First-principles data

[HSE06 hybrid DFT] cubic CaSiO3 perovskite [Pm-3m]: length of lattice vector a = 3.567 Å, mass per unit volume = 4.249 g cm⁻³, avg. NN distance r_NN = 1.931 Å; vs experimental value: density = 4.258 g/cm³ (cubic perovskite, 298 K, zero-pressure value from equation-of-state fit, DAC X-ray diffraction)
[r2SCAN meta-GGA] Co12P7Y2 [P-6], substitutional tantalum impurity at the yttrium site (15-fold site), substitution level 1/4: substitution energy E_sub = 1.79 eV
[r2SCAN+SOC] NaMg2VF8 [Cmmm]: spin-only saturation magnetization μ₀M_s = 0.17 T
[evGW0 from r2SCAN] β-NaFeO2-type magnesium silicon nitride: minimum direct band gap (evGW0) = 6.97 eV; vs experimental value: MgSiN2 (Pna21): smallest direct gap = 6.35 eV (film, optical transmittance)
[r2SCAN+U] F6FeInNa [P42nm]: largest spin magnetic moment in an atom-centered sphere = 3.49 μ_B, E(best non-AM order) − E(best AM order) = -0.7 meV per magnetic atom
[HSE06 hybrid DFT] ReRu2GaGe4 [P-4n2]: calculated smallest valence-to-conduction band separation at the same k-point = 1.30 eV
[r2SCAN+rVV10] La2NiS6Zn [P21]: heat of formation = -1.52 eV atom⁻¹
[r2SCAN+rVV10 shifted to the HSE06 gap] Br6Se4Sr [P-1]: refractive index extrapolated to infinite wavelength = 2.58, optical dielectric constant = 6.64, optical constant n at 589 nm = 2.96, Δn (long-wavelength limit) = 0.328, Δn(589 nm) = 0.452, direct optical absorption onset E_onset at 1 μm⁻¹ = 2.50 eV
[SevenNet-l3i5 (machine-learned potential)] ilmenite-type manganese metastannate [R-3] (remark: not the ground state): lowest optical-branch frequency at the BZ center (negative for an imaginary mode) = 118.7 cm-1
[r2SCAN+rVV10] film of trigonal Ta2C(0001) on orthorhombic GdAlO3(110): shortest nearest-neighbor distance across the interface = 2.10 Å, interfacial dipole shift = 1.85 eV
[r2SCAN meta-GGA] InPd2Th2 [P4/mbm]: imaginary part of the interband dielectric function at 0.5 eV = 65, imaginary part of the interband dielectric function at 0.75 eV = 48, imaginary part of the interband dielectric function at 1 eV = 42, imaginary part of the interband dielectric function at 1.25 eV = 30, imaginary part of the interband dielectric function at 1.5 eV = 27, imaginary part of the interband dielectric function at 2 eV = 19
[HSE06 hybrid DFT] rutile (titanium dioxide), complex of a substitutional fluorine impurity at the oxygen site and a substitutional fluorine impurity at the oxygen site (remark: sensitive to the host's soft mode): (0/2+) thermodynamic transition level above the valence band edge = 3.13 eV, (0/2+) thermodynamic transition level below the conduction band edge = 0.26 eV
[DFT (PBEsol)] CaCo3Ge3O12Si [R-3] (remark: doubtful: the gap is so narrow that the bands may be inverted): orientationally averaged effective hole mass (harmonic average) = 6.561 m_0
[r2SCAN+U] CrFeMgO4 [Imma]: elastic stiffness constant C44 = 94.9 GPa, elastic stiffness constant C55 = 94.2 GPa, elastic stiffness constant C66 = 50.6 GPa
[PET-OMat-S (machine-learned potential)] ordered Hf2.5Zr0.5Co2 [P4/mmm]: V/N = 17.1 Å³/atom
[r2SCAN+rVV10] ordered CdTe0.25Se0.75 [R3m]: elastic stiffness constant C11 = 74.3 GPa, elastic stiffness constant C12 = 40.6 GPa, elastic stiffness constant C13 = 36.5 GPa, elastic stiffness constant C33 = 78.5 GPa, elastic stiffness constant C44 = 12.1 GPa, elastic stiffness constant C14 = 6.1 GPa
[r2SCAN shifted to the HSE06 gap] AuBiO2 [P21/m]: calculated absorption onset relative to the band gap = 0.66 eV, direct optical absorption onset E_onset at 10 μm⁻¹ = 3.04 eV, α at 589 nm (direct transitions only) = 0.00 per μm, limiting efficiency of a 0.5-micrometre-thick solar cell based on the direct absorption spectrum = 8.6 %
[r2SCAN+U] CoMg3O4 [Pm-3m]: heat of formation = -2.60 eV atom⁻¹
[r2SCAN meta-GGA] La3Si3Zn [Imm2]: largest spin magnetic moment in an atom-centered sphere = 0.20 μ_B
[r2SCAN+rVV10] AsI3S24 [R3m]: VB1–VB2 splitting = 0.00 eV
[DFT (PBEsol)] KNS3 [R3m] (remark: without LO-TO splitting): top zone-centre optical mode = 807 cm-1
[r2SCAN+U+rVV10] BrClTi [Pmn21]: electron effective mass along a = 3.5 m_0, effective mass of electrons along the crystallographic b axis = 4.8 m_0
[r2SCAN+rVV10 with HSE06 band edges] tetragonal BiOF(001) on top of cubic CdSe(100): VBO (BiOF − CdSe) = -2.26 eV
[HSE06 hybrid DFT] Sc2Te3 [C2/m], (131) surface, ending in Sc2Te3 over Sc2Te3, from the bulk band edges: valence band maximum below the vacuum level = 4.98 eV
[r2SCAN+SOC] BiO6Sr2Ta [C2/m]: valence-band spin-splitting energy = 0.00 meV, linear-in-k valence-band spin-splitting parameter = 0.00 eV Å, spin splitting of the conduction band = 0.00 meV, spin-splitting parameter α of the conduction band = 0.00 eV Å
[optB86b-vdW] spinel zinc thiochromite: isotropic shear modulus = 39.3 GPa, Young's modulus (isotropic average) = 103 GPa, isotropic Poisson's ratio = 0.313, C11 = 135 GPa, C12 = 70.5 GPa, C13 = 70.5 GPa
[r2SCAN+U] rhombohedral cerium oxyfluoride: heat of formation = -4.18 eV atom⁻¹
[r2SCAN meta-GGA] CaGa4Mg2 [C2/c]: average Bader charge of Ca = 1.39 e, average Bader charge of Mg = 1.48 e, average Bader charge of Ga = -1.09 e
[HSE06 hybrid DFT] In2Pd [R-3m] (remark: doubtful: the cell is unstable against strain in DFT): C11 = 68.15 GPa, C12 = 58.02 GPa, C13 = 59.90 GPa, C33 = 130.5 GPa, C44 = -15.26 GPa
[r2SCAN+rVV10] BrCl2Cs5O [Immm]: effective mass of electrons = 0.44 m_0
[r2SCAN+rVV10 with HSE06 band edges] rhombohedral NaInSe2(10-11) on top of rhombohedral RbErS2(0001) (remark: 4f levels left out): VBO (NaInSe2 − RbErS2) = -0.784 eV, CBO (NaInSe2 − RbErS2) = -2.17 eV
[r2SCAN meta-GGA] Hf4NbScSi4 [P4/m]: heat of formation = -0.82 eV atom⁻¹